First-principles data

Ca$_{6}$GaN$_{5}$ in P6$_{3}$/mcm, No. 193 was studied in r²SCAN, where its hole mass (in the ab plane) equals 3.6 m_e and its hole mass (along c) equals 8.7 m_e.

AgPbBr$_{4}$ in P2$_{1}$/c, No. 14 was studied in r2SCAN+rVV10, where its interband ε2 (0.5 eV) equals 5.6, its interband ε2 (0.75 eV) equals 6.7, its interband ε2 (1 eV) equals 5.2, its interband ε2 (1.25 eV) equals 4.9, its interband ε2 (1.5 eV) equals 3.0 and its interband ε2 (2 eV) equals 1.8.

alpha-lithium uranyl phosphate was studied in r²SCAN, where its shear modulus equals 24.6 GPa, its Young's modulus equals 63.1 GPa, its Poisson ratio equals 0.28, its density equals 5.22 g/cm³, its hydrostatic bulk modulus equals 39.3 GPa and its universal anisotropy index equals 2.1.

Within GGA-PBEsol, Pd$_{6}$AgAl$_{2}$ in Fmmm, No. 69 (at the lattice parameters of Pd$_{6}$CuAl$_{2}$) is found to have a bulk modulus of 223 GPa.

Within HSE, CdZn$_{4}$Se$_{5}$ in I-4m2, No. 119 is found to have a calculated least direct gap of 2.11 eV, a calculated band gap with spin-orbit coupling of 1.98 eV and a calculated least direct gap with spin-orbit coupling of 1.98 eV. Experimentally, Cd0.2Zn0.8Se (alloy, zincblende, F-43m) has a band gap of 2.37 eV (film, 300 K, spectroscopic ellipsometry).

Within r2SCAN+SOC, electrons in Hf$_{3}$ZrS$_{8}$ in R-3m, No. 166 (remark: The undoped crystal's own electrons and holes change the coefficient by 10 μV/K or more up to 10¹⁸ per cm³ at 900 K, and the second set's often at heavier doping and lower temperature too. Those values hang on the gap, and on giving electrons and holes the same relaxation time. r2SCAN usually makes a gap too narrow. HSE06 gives these bands a gap of 1.69 eV) is found to have a Seebeck coefficient at 900 K (doping 1e+18 per cm³) of -670 μV/K, a Seebeck coefficient at 900 K (doping 1e+19 per cm³) of -498 μV/K, a Seebeck coefficient at 900 K (doping 1e+20 per cm³) of -303 μV/K and a Seebeck coefficient at 900 K (doping 1e+21 per cm³) of -130 μV/K.

delafossite copper aluminum oxide in R-3m, No. 166 (biaxially strained by +1% in the (10-10) plane) was studied in HSE06+BSE (remark: doubtful: the reference from which the result counts may be unsound), where its binding energy of the lowest direct exciton equals 0.646 eV.

FeB-type YNi in Pnma, No. 62 was studied in r²SCAN, where its absorption of a small sphere in water (400 to 700 nm) equals 17 μm²/μm³ and its absorption of a small sphere in water (700 to 1350 nm) equals 4.8 μm²/μm³.

Within HSE06+SOC, hexagonal zinc indium sulfide in P-3m1, No. 164 is found to have a undoped conductivity over relaxation time (600 K) of 0.00052 ×10¹⁸ per Ω m s and a undoped conductivity over relaxation time (900 K) of 0.019 ×10¹⁸ per Ω m s.

Within HSEsol, zhangpeishanite (barium fluorochloride) is found to have a calculated band gap of 6.65 eV.

Within r²SCAN, La$_{2}$Pd$_{6}$B in R-3m, No. 166 is found to have a states at the Fermi level of 0.26 per eV per atom.

Ir$_{6}$Sn$_{5}$B$_{2}$ in P-62m, No. 189 was studied in r²SCAN, where its elastic constant (C11) equals 313 GPa, its elastic constant (C12) equals 130 GPa, its elastic constant (C13) equals 108 GPa, its elastic constant (C33) equals 430 GPa and its elastic constant (C44) equals 38.0 GPa.

MgCdInCl$_{5}$ in C2/c, No. 15 was studied in r2SCAN+rVV10, where its band centre from the valence band top (filled shells, Cl 3p) equals -2.77 eV.

A H vacancy (V$_{\mathrm{H}}$) in potassium gallium hydride (KGaH$_{4}$) in Pnma, No. 62 (8d site (0.08, 0.02, 0.82)) was studied in r2SCAN with HSE06 band edges (remark: further charges may be stable), where its unpaired electrons (charge +1) equals 0.00, its unpaired electrons (charge 0) equals 1 and its unpaired electrons (charge -1) equals 0.00.

Rb$_{2}$Au$_{2}$Sn in C2/c, No. 15 was studied in r²SCAN, where its mean Bader basin volume (Rb) equals 28.8 Å³, its mean Bader basin volume (Au) equals 34.1 Å³ and its mean Bader basin volume (Sn) equals 33.9 Å³.

Al on Si's site in ZrSiO4 in I41/amd was studied in HSE, where its transition level above valence band (+1/0) equals 0.19 eV, its transition level below conduction band (+1/0) equals 6.26 eV, its transition level above valence band (0/-1) equals 0.60 eV and its transition level below conduction band (0/-1) equals 5.85 eV.

Within r²SCAN, LaGa$_{2}$ in I4$_{1}$/amd, No. 141 is found to have a states at the Fermi level of 0.57 per eV per atom.

The (001) surface of Sc6Ru5Si in Cmmm (ending in half a plane of Ru2Si over 3 Sc) was studied in r²SCAN, where its work function equals 4.19 eV.

KCd$_{2}$Cl$_{5}$ in Cmcm, No. 63 was studied in r²SCAN, where its r2SCAN gap without the coupling equals 3.45 eV.

Within r2SCAN with HSE06 band edges, Cs2PtC2 in P-3m1 is found to have a p type limit above valence band of 0.22 eV and a n type limit below conduction band of -0.45 eV.

Within r2SCAN shifted to the HSE06 gap, Tl2Ni2NpS4 in C2/m is found to have a refractive index at 589 nm (at 43° from b) of 3.46, a refractive index at 589 nm (at 47° from c) of 3.49 and a refractive index at 589 nm (at 19° from a) of 4.31.

Sr$_{2}$CdPb in Fm-3m, No. 225 was studied in r²SCAN, where its bulk modulus equals 31 GPa.

AgPdSbSe$_{3}$ in P2$_{1}$2$_{1}$2$_{1}$, No. 19 was studied in r2SCAN+rVV10, where its elastic constant (C44) equals 14.1 GPa, its elastic constant (C55) equals 14.5 GPa and its elastic constant (C66) equals 20.7 GPa.

An I-on-As antisite (I$_{\mathrm{As}}$) in Ca$_{8}$AsP$_{3}$I$_{4}$ in R-3m, No. 166 was studied in r2SCAN+rVV10 with HSE06 band edges (remark: further charges may be stable), where its transition level above valence band (+2/+1) equals 2.09 eV and its transition level below conduction band (+2/+1) equals 0.17 eV.

Within r2SCAN+rVV10, InTaF$_{8}$ in R-3m, No. 166 is found to have a magnetic moment of 0.00 μB per atom.

AlCr$_{3}$VTe$_{8}$ in R3m, No. 160 was studied in r2SCAN+SOC, where its magnetic anisotropy constant equals 2.03 MJ/m³, its magnetic anisotropy energy equals 1.1 meV per magnetic atom, its magnetic anisotropy field equals 15 T, its magnetic hardness parameter equals 4.78, its bound on the energy product equals 22 kJ/m³ and its spin magnetisation equals 0.33 T.

Within r2SCAN with HSE06 band edges, crystalline TaC on amorphous ZrO2 with 2 O/nm² between them (remark: a learned potential made the glass; doubtful) is found to have a hole barrier of 3.386 eV.

a-As$_{2}$Se$_{3}$ was studied in r2SCAN with HSE06's shift (remark: a learned potential made the glass), where its refractive index at 1550 nm equals 2.830.

Within GGA-PBEsol, Mg5CdZn4Sn2 in I4/mmm (remark: doubtful: the cell and its end members may not have kept one structure) is found to have an energy of mixing from Mg3Zn2Sn and Cd3Zn2Sn in the P4/mmm structure of -2.627 meV/atom.

Within r2SCAN with HSE06 band edges, N incorporated on the O sublattice (N$_{\mathrm{O}}$) in Na$_{8}$Ga$_{2}$O$_{7}$ in P2$_{1}$/c, No. 14 (4e (0.4, 0.7, 0.72)) is found to have a transition level above valence band (0/-1) of 2.43 eV and a transition level below conduction band (0/-1) of 1.55 eV.

HfTiPt$_{2}$S$_{8}$ in P2/m, No. 10 was studied in rev-vdW-DF2, where its hole mass (harmonic mean over directions) equals 0.555 m_e.

Within r²SCAN, W$_{5}$Mo$_{7}$ in C2/m, No. 12 is found to have a unscreened plasma energy of free electrons of 7.49 eV, a least unscreened plasma energy over polarisations of 7.44 eV, a lowest plasmon of 10.80 eV, a sunlight absorbed by an opaque piece of 36 %, a daylight through a 10 nm film of 15 % and a width of hyperbolic range of 0.00 eV.